DFT results

MS2 predicts that Cu2S3Si (space group Cmc2_1) has a computed band gap of 1.65 eV. As measured, Cu2S3Si (Cc) has a band gap of 2.56 eV (powder).

r2SCAN predicts that orthorhombic Al6Mn (uniaxial strain ∥ [001]: -1.5%) has a computed band gap of 0.00 eV. In experiments on unstrained Al6Mn (Cmcm), the band gap is 0 eV (metallic, no gap).

HSE12s gives AgRh8 (space group I4/mmm) a computed band gap of 0.00 eV.

r2SCAN predicts that NbTe4Ti2 (space group C2/m) ((001) plane strained biaxially by +1.5%) has a computed band gap of 0.00 eV.

vdW-DF-cx predicts that Mg2OS3Zr (space group Cm) has a computed band gap of 1.97 eV.

HLE17 gives chalcopyrite zinc germanium diarsenide (space group I-42d) a computed band gap of 0.32 eV. Measurements on it find a band gap of 1.15 eV.

HSE06 predicts that CoMnSnTi (space group F-43m) has a computed band gap of 0.00 eV.

an optimally tuned hybrid with spin-orbit coupling gives Hg3Te4Tl2 (space group C2/c) a computed band gap of 1.13 eV. Experimentally, Hg3Te4Tl2 (C2/c) has an optical gap of 0.9 eV (at an unstated temperature).

PBEsol gives Hf2TiPd2Ni2Sb4 (space group Pm) (at 4 GPa) a computed band gap of 0.00 eV.

r2SCAN gives Br2ClCu4I (space group I-42m) a computed band gap of 1.13 eV.

LAK predicts that Heusler MnCo2Si (space group Fm-3m) (+1% biaxial strain in the (001) plane, other dimensions held) has a computed band gap of 0.00 eV. As measured, unstrained MnCo2Si (full-Heusler, Fm-3m) has a band gap of 0 eV (metallic, no gap).

DD-r²SCANH predicts that CdF6Pb (space group R-3) has a computed band gap of 6.92 eV.

B3LYP gives Cd3S4Zn (space group P-43m) (under 6 GPa pressure) a computed band gap of 2.88 eV.

HSE06 predicts that GeLiSbTe3 (space group Cm) has a computed band gap of 0.20 eV.

evGW0@r²SCAN gives AlIn3O6 (space group P-6m2) (+1.6% [11-20] uniaxial strain, lateral dimensions fixed) a computed band gap of 2.77 eV.

HSE03 gives Au3Cr (space group Pm-3m) (remark: not the ground state) a computed band gap of 0.00 eV.

HSE06 predicts that H4Si3 (space group I-42d) has a computed band gap of 4.24 eV.

r2SCAN predicts that BiF11La2 (space group Ibam) has a computed band gap of 2.21 eV.

G0W0 with spin-orbit coupling gives Hg3In2S3Se3 (space group R3) a computed band gap of 1.16 eV.

r²SCANh predicts that P-phase sodium niobium oxide (space group Pbcm) (r2SCAN-optimized structure) has a computed band gap of 3.70 eV. In experiments on NaNbO3 (Pbcm), the band gap is 3.4 eV (approximate typical value).

r2SCAN predicts that BaGa2O3S (space group Imm2) has a computed band gap of 3.60 eV.

r²SCAN+U predicts that Ni2SbO3 (space group P-1) has a computed band gap of 1.05 eV.

HSE06 gives CdO4Zn3 (space group P-4m2) a computed band gap of 1.82 eV. Measurements on CdO4Zn3 (alloy, P63mc) find a band gap of 2.46 eV (film, near-band-edge luminescence).

optB86b-vdW predicts that a (111)-oriented alpha′-Ag3In surface (space group Pm-3m) (slab thickness = 9.6 Å) has a computed band gap of 0.00 eV.